We ran DFT (r2SCAN) on In3As2Sb (Cmc2_1) and found that its mean atomic volume is 30.6 A^3/atom.

We ran r2SCAN+rVV10 on CsTlZnI4 (P2_1/m) and found that its mean atomic volume is 41.3 A^3/atom.

We ran DFT (r2SCAN) on PuTc4As2 (Cmmm) and found that its mean atomic volume is 17.0 A^3/atom.

When BaVMnP2 (I-4m2) (under biaxial strain of -2.25% in the (001) plane) is calculated with DFT (PBEsol), the mean atomic volume is 18.2 A^3/atom.

When Y2SnSb (Cmcm) is calculated with r2SCAN+rVV10, the mean atomic volume is 28.5 A^3/atom.

We ran DFT (r2SCAN) on BaRhP (Cmce) and found that its mean atomic volume is 24.6 A^3/atom.

We ran r2SCAN-L on ordered AlP0.6As0.4 (R3m) and found that its mean atomic volume is 21.3 A^3/atom.

When 33R-carborundum (under biaxial strain of -1.2% in the (10-10) plane) is calculated with DFT (r2SCAN), the mean atomic volume is 10.1 A^3/atom. In experiments on unstrained SiC (P3m1), the volume is 10.34 Å³/atom (diffraction).